optB88-vdW run on NiAs-type IrSn, +1.6% equibiaxial strain in (0001) finished: atomic volume = 20.9 A^3/atom [measured: unstrained IrSn (P63/mmc): volume = 19.05 Å³/atom (diffraction)]
PBEsol run on ReCoB (space group Pnma, No. 62), wavelength: 450, thickness: 10 finished: plasma energy (minimum over polarisation directions) = 2.16 eV, reflectance R at λ = 450 nm = 56 %, −ε1/ε2 at 450 nm = 0.05, lightness index L* = 83, a* value = 1, b* component in CIE L*a*b* color space = 6
r2SCAN+rVV10 run on Ba₂Pd₂Hg (space group Immm, No. 71) finished: crystal density = 8.45 g/cc, energy relative to the most stable decomposition products = 50 meV per atom, cohesive energy of the solid = 3.40 eV per atom, N(EF) = 0.71 per eV per atom
r2SCAN+rVV10 run on SnGeO3 (space group R-3) finished: crystal density = 5.43 g/cc, energy relative to the most stable decomposition products = 20 meV per atom, cohesive energy of the solid = 4.90 eV per atom
r2SCAN+rVV10 run on KNi2O4 (space group P21/m) finished: crystal density = 4.27 g/cc, cohesive energy of the solid = 4.48 eV per atom
r2SCAN run on PbMg(CO₃)₂ (space group R-3, No. 148) finished: enthalpy of formation = -1.85 eV per atom
PBEsol run on BaHf₃S₆ (space group C2/m, No. 12) finished: crystal density = 5.82 g/cc, N(EF) = 0.33 per eV per atom
WC run on rock-salt PbSe, (001) biaxial strain, ε∥ = +2.25%, ε⊥ = 0 (remark: doubtful: the gap is so narrow that the bands may be inverted) finished: reciprocal of the direction-averaged inverse hole effective mass = 0.104 m₀ [measured: unstrained PbSe (halite, Fm-3m): hole mass = 0.34 m_e]
HSE06 run on SrEu(CO₃)₂ (space group R3m, No. 160) finished: electronic band gap at the HSE06 level = 3.07 eV
r2SCAN run on BaTi₂SnO₆ (space group R3m, No. 160) finished: magnetization M = 0.00 μB per atom
LDA run on RuNiGe₄ (space group R-3m, No. 166), keeping the RuNiSi₄ lattice finished: electronic density of states near the Fermi level (within about 0.2 eV) = 0.369 states/eV per atom
r2SCAN+U run on MgBe₂(PO₄)₂ (space group C2, No. 5) finished: crystal density = 2.88 g/cc
PBE run on tetragonal LaC₂ finished: electronic density of states near the Fermi level (within about 0.2 eV) = 0.306 states/eV per atom, Fermi velocity averaged over the Fermi surface = 8.256 10⁵ m/s, VRH shear modulus G = 33.07 GPa, isotropic Young's modulus in the Voigt–Reuss–Hill (VRH) scheme = 88.94 GPa, c11 = 134.6 GPa, c12 = 79.28 GPa
HSE06 run on rhombohedral double perovskite Ba₂BiSbO₆ finished: theoretical smallest direct band-gap energy Eg,dir = 3.98 eV
LDA run on TaVN2 (space group P-6m2) finished: atomic volume = 9.3 A^3/atom
r2SCAN run on CeOs₄B₄ (space group P4₂/n, No. 86) finished: enthalpy of formation = -0.47 eV per atom
LDA run on Nb₄Co₄Sn₃Pb (space group P-43m, No. 215), Bi at the Sn position (Bi_{Sn}), 1-in-6 replacement (remark: doubtful: it includes the strain energy of another functional's geometry) finished: ΔE_sub = 1.32 eV
HSE (33% exact exchange) with PBEsol spin-orbit shift run on GaSb with Cd impurities at 10^19.88 cm⁻³, grown at 700 °C under conditions corresponding to 0.9 on a scale from anion-poor (0) to anion-rich (1) finished: acceptor ionization energy EA = 0.0128 eV
r2SCAN run on Na₂ZrSnS₄ (space group Cmmm, No. 65) finished: crystal density = 3.75 g/cc, energy relative to the most stable decomposition products = 147 meV per atom, cohesive energy of the solid = 4.13 eV per atom
r2SCAN+rVV10 run on Ba3Bi4Te6F6 (space group R-3m) finished: crystal density = 6.56 g/cc, energy relative to the most stable decomposition products = 38 meV per atom, cohesive energy of the solid = 4.06 eV per atom
r2SCAN run on TaWB₂O₈ (space group I-4m2, No. 119) finished: bulk modulus B = 287 GPa
r2SCAN+rVV10 run on TlLuOS (space group P63mc) finished: crystal density = 8.71 g/cc, cohesive energy of the solid = 5.54 eV per atom
r2SCAN run on YMnIn (space group P3m1) finished: crystal density = 6.30 g/cc, energy relative to the most stable decomposition products = 104 meV per atom, cohesive energy of the solid = 3.56 eV per atom, N(EF) = 0.53 per eV per atom
r2SCAN+rVV10 run on MnVOF₃ (space group Pc, No. 7) finished: crystal density = 4.26 g/cc, energy relative to the most stable decomposition products = 36 meV per atom, cohesive energy of the solid = 5.24 eV per atom
r2SCAN run on TiNbCN (space group P4/mmm, No. 123) finished: crystal density = 6.63 g/cc, energy relative to the most stable decomposition products = 67 meV per atom, cohesive energy of the solid = 7.10 eV per atom, N(EF) = 0.38 per eV per atom
r2SCAN+rVV10 run on MgMoO4 (space group Cmcm) finished: atomic volume = 12.8 A^3/atom [measured: MgMoO4 (C2/m): volume = 13.23 Å³/atom (293 K, diffraction)]
WC run on fluorite-type PtAl2 (space group Fm-3m) finished: electronic density of states near the Fermi level (within about 0.2 eV) = 0.392 states/eV per atom, Fermi velocity averaged over the Fermi surface = 9.925 10⁵ m/s
r2SCAN, from the optical spectrum run on SrAlSi (space group P-6m2) finished: free-carrier plasma energy = 3.98 eV
PBEsol run on CsK₂TbCl₆ (space group R3, No. 146) finished: atomic volume = 33.6 A^3/atom
r2SCAN run on LiV₂HO₂ (space group P-3m1, No. 164) finished: crystal density = 5.00 g/cc, energy relative to the most stable decomposition products = -26 meV per atom, cohesive energy of the solid = 4.99 eV per atom, N(EF) = 0.13 per eV per atom
PBEsol run on CaPd₂Ge₂ (space group I4/mmm, No. 139), wavelength: 633, thickness: 10 finished: b* component in CIE L*a*b* color space = 13, chroma in the L*a*b* color space = 15, solar absorptance αs (flat surface) = 39 %, visible light transmittance of a film 10 nm thick = 49 %, energy width of the hyperbolic regime = 0.00 eV, reflectance difference between polarizations at 633 nm = 19 points
r2SCAN+rVV10 run on LiScS₂ (space group R-3m, No. 166) finished: lowest zone-centre optical mode frequency = 192 cm^-1, wavenumber of the highest vibrational mode at the Brillouin zone center with TO–LO splitting = 409 cm^-1